{"compound": "tetragonal LaC2", "space_group": "I4/mmm", "method": "DFT (PBEsol)", "B_0 [GPa]": 102, "experimental value": "bulk modulus 76.3 GPa (tetragonal CaC2-type, 300 K, synchrotron powder XRD in diamond anvil cell)"}
{"compound": "CaPd2Si2", "space_group": "I4/mmm", "method": "r2SCAN meta-GGA", "B_0 [GPa]": 114}
{"compound": "NbRuSi", "space_group": "F-43m", "method": "PET-OMAD-S (machine-learned potential)", "B_0 [GPa]": 188}
{"compound": "Na2SiO3 (disodium metasilicate)", "space_group": "Cmc2_1", "method": "r2SCAN+rVV10", "B_0 [GPa]": 71}
{"compound": "Ti3B4", "space_group": "Immm", "method": "r2SCAN meta-GGA", "B_0 [GPa]": 233}
{"compound": "Ca2Rh2Be", "space_group": "C2/c", "method": "r2SCAN meta-GGA", "B_0 [GPa]": 76}
{"compound": "Sc2SnF8", "space_group": "Cmc2_1", "method": "r2SCAN+rVV10", "B_0 [GPa]": 30}
{"compound": "Sn2SiO4", "space_group": "Fd-3m", "method": "PET-OMat-S (machine-learned potential)", "B_0 [GPa]": 121}
{"compound": "HfMoSi", "space_group": "P3m1", "method": "DFT (PBEsol)", "B_0 [GPa]": 156}
{"compound": "KLaS2", "space_group": "R-3m", "method": "DFT (PBEsol)", "B_0 [GPa]": 40}
{"compound": "ordered Hf0.5Ti0.5C", "space_group": "P4/mmm", "method": "DFT (PBEsol)", "B_0 [GPa]": 255}
{"compound": "bcc columbium", "system": "at 2 GPa", "method": "DFT (PBEsol)", "B_0 [GPa]": 189, "experimental value": "Nb (bcc, Im-3m) at ambient pressure: bulk modulus 170 GPa"}
{"compound": "TiMoN2", "space_group": "P-6m2", "method": "MACE-MPA-0 (machine-learned potential)", "B_0 [GPa]": 347}
{"compound": "Sn9Si16O30S20", "space_group": "C2", "method": "r2SCAN+rVV10", "B_0 [GPa]": 33}
{"compound": "elpasolite Rb2NaYF6", "method": "r2SCAN meta-GGA", "B_0 [GPa]": 41}
{"compound": "ordered Sn0.25Ge0.5Si0.25O2", "space_group": "Cmm2", "method": "DFT (PBEsol)", "B_0 [GPa]": 233}